DFT results

Calculations on CdCu₃MnO₆Sb (C2) with r²SCAN+U yield a volume of 13.4 Å³ per atom.
With HSE06+D3, we obtain for C₆H₂B₂Cl₂Te₄ (P1̄) (external pressure of 2 GPa) a volume of 18.7 Å³ per atom.
Calculations on Li₂O₂ (lithium peroxide) (P6̄2m) with DFT (r2SCAN) yield a volume of 8.0 Å³ per atom. In the lab, Li2O2 (P63/mmc) shows a volume of 8.37 Å³/atom (diffraction).
With EAM (force field), we obtain for Co₅Ti₆W (Immm) a volume of 14.8 Å³ per atom.
Calculations on LaFeSi (P4/nmm) with r²SCAN+rVV10 yield a volume of 20.3 Å³ per atom.
With HISS, we obtain for AsO₆PSn (P312) a volume of 11.4 Å³ per atom.
Calculations on GaTiO (P4/nmm) with MACE-MPA-0 (machine-learned potential) yield a volume of 13.3 Å³ per atom.
Calculations on C₂Se₃TeY₆ (C2/m) with DFT (r2SCAN) yield a volume of 22.5 Å³ per atom.
Calculations on Ga₂La₅Zn₅ (C2/m) with DFT (r2SCAN) yield a volume of 25.6 Å³ per atom.
With SG4, we obtain for Bi₂CdLi₂Mg (P4̄m2) a volume of 25.9 Å³ per atom.
With hybrid DFT (HSE06), we obtain for zinc-blende magnesium sulfide a volume of 22.7 Å³ per atom. Experimentally, MgS (Fm-3m) has a volume of 17.61 Å³/atom (diffraction).
With DFT (r2SCAN), we obtain for Ca2Pd6InB (C2/m) a volume of 18.8 Å³ per atom.
Calculations on Cr₂Rh₉W (P3̄m1) with PET-OMat-S (machine-learned potential) yield a volume of 13.9 Å³ per atom.
With r²SCAN+U, we obtain for CsIn2NpCl6 (R3) a volume of 36.9 Å³ per atom.
Calculations on tetragonal CsAuCl3 perovskite (I4/mmm) with rVV10 yield a volume of 29.9 Å³ per atom. Experimentally, it has a volume of 30.49 Å³/atom (diffraction).
Calculations on L12 CrPd₃ (Pm3̄m) with HSEsol (remark: not the ground state) yield a volume of 14.4 Å³ per atom.
With r²SCAN+D3, we obtain for InNaO₆Te₂ (Pbca) a volume of 14.8 Å³ per atom. Experiment gives it a volume of 14.96 Å³/atom (298 K, diffraction).
With hybrid DFT (HSE06), we obtain for Ba6Sr3Pb3Cu6Sn6Sb2S32 (R3) a volume of 25.9 Å³ per atom.
Calculations on Rb3Pr2PmS6 (C2/m) with r²SCAN+rVV10 yield a volume of 29.2 Å³ per atom.
Calculations on CInMg₂ (Cmmm) with DFT (r2SCAN) yield a volume of 18.1 Å³ per atom.
With r²SCAN+rVV10, we obtain for NbO₃Sn (P2/c) a volume of 14.4 Å³ per atom.
With r²SCAN+U, we obtain for CaNdNiO₆Ta (P2₁) a volume of 12.1 Å³ per atom.
Calculations on ordered W₀.₆Mo₀.₄ (Fmmm) with DFT (r2SCAN) yield a volume of 15.9 Å³ per atom.
With DFT (r2SCAN), we obtain for B₃TiW (Cmcm) a volume of 9.2 Å³ per atom.